According to r2SCAN and r2SCAN+rVV10, Mg4CdTe5 (P3m1, no. 156) has an electronic permittivity of 5.37, an ionic permittivity of 2.39, a refractive index of 2.32, a birefringence of 0.003, a reflectance below the gap of 0.158 and an electronic polarisability of 47.6 Å³ per formula unit.
According to vdW-DF3-opt1, BaSrCa2Au4Zn4 (C2/m, no. 12) (remark: doubtful: it includes the strain energy of another functional's geometry) has a formation energy of -0.61 eV per atom.
According to r2SCAN meta-GGA, Li2CaHfSe4 (P2/m, no. 10) has a hole mass (along b) of 0.33 m_e, a hole mass (at 12° from c) of 1.0 m_e and a hole mass (at 12° from the normal to the bc plane) of 2.1 m_e.
According to r2SCAN+U, Y2CrSbO7 (Imma, no. 74) has a rms displacement along one axis at 298 K (Y) of 0.075 Å, a rms displacement along one axis at 298 K (Cr) of 0.054 Å, a rms displacement along one axis at 298 K (Sb) of 0.048 Å and a rms displacement along one axis at 298 K (O) of 0.071 Å.
At the r2SCAN+rVV10 with HSE06 band edges level, an O-on-Se substitution in BaAsSe3 (P2_1/c, no. 14) (site 4e at 0.13 0.19 0.95) (remark: further charges may be stable) shows a transition level above valence band (+1/0) of 0.04 eV and a transition level below conduction band (+1/0) of 2.38 eV.
According to r2SCAN shifted to the HSE06 gap, Li2B10H10 (P6_422, no. 181) has a refractive index at long wavelengths of 1.79, an electronic permittivity of 3.20, a refractive index at 589 nm of 1.82, a birefringence at long wavelengths of 0.030, a birefringence at 589 nm of 0.036 and a Abbe number of 35.
At the r2SCAN+U level, Sr2Mn2O5 (Cmmm, no. 65) shows an electrons per atom (filled shells, Mn 3d) of 5.0, a band centre from the valence band top (filled shells, Mn 3d) of -4.07 eV, an electrons per atom (filled shells, O 2p) of 5.2 and a band centre from the valence band top (filled shells, O 2p) of -3.02 eV.
According to HSE06 hybrid DFT, SrAgTeCl (P4/nmm, no. 129) has a lattice constant a of 4.654 Å, a lattice constant c of 10.02 Å, a density of 5.488 g/cm³ and a mean distance to the nearest neighbour of 2.932 Å.
According to CAM-B3LYP+SOC, Na2TiTeO6 (R-3) has a bulk modulus of 172 GPa.
At the r2SCAN meta-GGA level, La2Pt4In3Si (P-4m2, no. 115) shows a states at the Fermi level of 0.56 per eV per atom.
At the r2SCAN meta-GGA level, the (112) surface plane of BaCuSF (P4/nmm, no. 129) shows a surface energy of 0.52 J/m².
At the HSE06 hybrid DFT level, a neutral vacancy on the Ge sublattice (site 13 of 14) in SnGe14C (P3m1, no. 156) (48-atom cell) shows a density of states within about 0.4 eV of the Fermi level of 0.170 states/eV per atom.
At the r2SCAN meta-GGA level, Mg5ZnGa (P4/mmm, no. 123) shows a mean Bader basin volume (Mg) of 12.1 Å³, a mean Bader basin volume (Zn) of 43.8 Å³ and a mean Bader basin volume (Ga) of 42.4 Å³.
At the r2SCAN with HSE06 band edges level, a vacancy on the Cu sublattice in SrCu2GeS4 (P3_221, no. 154) shows a transition level above valence band (0/-1) of 0.08 eV and a transition level below conduction band (0/-1) of 2.31 eV.
According to r2SCAN+rVV10, recoil-free γ-ray resonance absorption by tin-119 in ordered SnI1.5Br0.5 (P-3m1, no. 164) has a mean isomer shift against CaSnO3 or SnO2 of 4.11 mm/s.
According to HSE06 hybrid DFT, Mg2CdHgZn2Te6 (P2) (+2.4% biaxial strain in the (001) plane) has a longest distance from Mg to its first shell of neighbours of 2.893 Å and a strain normal to the (001) plane of -2.163 %.
According to r2SCAN with HSE06 band edges, the Si(110)–Ni3Si interface (remark: this method failed its lab check) has an electron barrier of 0.48 eV and a hole barrier of 0.64 eV.
At the r2SCAN meta-GGA level, TiCo4Ga3 (I4/mmm, no. 139) shows a unscreened plasma energy of free electrons of 3.82 eV, a least unscreened plasma energy over polarisations of 0.94 eV, a lowest plasmon of 17.83 eV, a sunlight absorbed by an opaque piece of 49 %, a daylight through a 10 nm film of 21 % and a width of hyperbolic range of 0.42 eV.
According to r2SCAN+rVV10, Rb2Pb3Br8 (C2/m) has an electron mass (along b) of 0.35 m_e, an electron mass (along c) of 0.59 m_e and an electron mass (normal to the bc plane) of 1.5 m_e.
At the r2SCAN and r2SCAN+rVV10 level, ZnAl2Te3Se (P1) shows an electronic permittivity of 7.00, an ionic permittivity of 2.43, a refractive index of 2.65, a birefringence of 0.047, a reflectance below the gap of 0.204 and an electronic polarisability of 32.0 Å³ per formula unit.
At the r2SCAN meta-GGA level, Cs3Rb2CeF9 (P-3m1, no. 164) shows a hole mass (in the ab plane) of 38 m_e.
At the r2SCAN meta-GGA level, Ba2In7Si (P-4m2) shows an absorption of a small sphere in water (400 to 700 nm) of 13 μm²/μm³ and an absorption of a small sphere in water (700 to 1350 nm) of 4.5 μm²/μm³.
According to HSE06 hybrid DFT, ScZrSi2As2 (P4mm) has a bulk modulus of 108 GPa.
At the HSE06 hybrid DFT level, a pair made of a vacancy on the O sublattice and a vacancy on the Ge sublattice in alpha-quartz GeO2 (P3_121, no. 152) (remark: the host may rearrange around v_Ge–v_O(0); v_Ge–v_O(0) may not be converged; v_Ge–v_O can rearrange into a lower defect) shows a metastable transition level above valence band (0/-1) of 4.13 eV and a metastable transition level below conduction band (0/-1) of 1.34 eV.
According to r2SCAN meta-GGA, FeSb2 (Pnnm, no. 58) has a mean spins with what they induce (Fe) of 1.52 μB.
At the r2SCAN meta-GGA level, PdHg (P2_13, no. 198) shows a plasma frequency of 5.15 eV, a rms Fermi velocity of 6.85 ×10⁵ m/s and a resistivity times mean free path of 13.4 ×10⁻¹⁶ Ω m².
According to r2SCAN+rVV10, TaO2(100) (P4_2/mnm) on HfO2(110) (Fm-3m) has a shortest distance across of 1.89 Å and an interface dipole of 2.56 eV.
At the r2SCAN meta-GGA level, Y2ScCu3Ga4 (P-4m2, no. 115) shows a permittivity at 633 nm (ε1) of -7.0 and a permittivity at 633 nm (ε2) of 20.
At the r2SCAN meta-GGA level, YRuPdGe2 (I-4m2, no. 119) shows a calculated band gap of 0.00 eV.
At the r2SCAN meta-GGA level, Y3Pt8Zn (R3m) shows a colour CIELAB (L*) of 81, a colour CIELAB (a*) of -6, a colour CIELAB (b*) of 0.00 and a colour CIELAB (C*) of 6.
According to HSE06 hybrid DFT, Fe2(SeO3)3 (P6_3/m, no. 176) has a volume of 14.8 Å³ per atom. Experimentally, it has a volume of 14.04 Å³/atom (293 K, diffraction).
According to HSE06 hybrid DFT, a Bi-on-S substitution in ordered Cs1.5K0.5S (P-4m2, no. 115) (1 in 8) has a substitution energy of 2.83 eV.